First-principles data

With PBEsol, we obtain for Fe incorporated on the Pt sublattice in Pt2Si [I4/mmm] (substituted fraction x = 1/16) a substitution energy E_sub of 0.60 eV.
Calculations on CsCuF3 [I4/mcm] (transition: Néel) with PBE+U linear response, mean field yield a mean-field T_N from linear-response exchange constants of 243 K.
With r²SCAN, we obtain for LuCmO3 [Cm] a density of 11.05 g/cc, a formation energy with respect to competing phases of 25 meV atom⁻¹ and a cohesive energy per atom of 6.98 eV per atom.
Calculations on CsAl(CO3)2 [R-3c] with r²SCAN yield a density of 3.54 g/cc and a cohesive energy per atom of 5.73 eV per atom.
With PBE, we obtain for Ta5GeB2 [I4/mcm] a smallest principal plasma frequency of 3.31 eV, a largest principal value of the plasma frequency tensor of 3.41 eV, a vF (rms) of 4.33 10⁵ m/s, a ρλ product of 19.6 10⁻¹⁶ Ω m², a resistivity–mean free path product along the most favorable axis of 18.5 10⁻¹⁶ Ω m² and a ρλ along the worst axis of 22.2 10⁻¹⁶ Ω m².
With PBE, we obtain for SrBe3O4 [P-62c] a K0 of 136 GPa.
With HSE06, we obtain for Na2O2 [Immm] a computed minimum direct band gap of 4.25 eV.
Calculations on orthorhombic PbCl2 (nonmagnetic calculation) with r²SCAN yield a volume per atom of 26.7 Å³/atom. Measurements on PbCl2 (Pnma) find a volume of 25.91 Å³/atom (diffraction).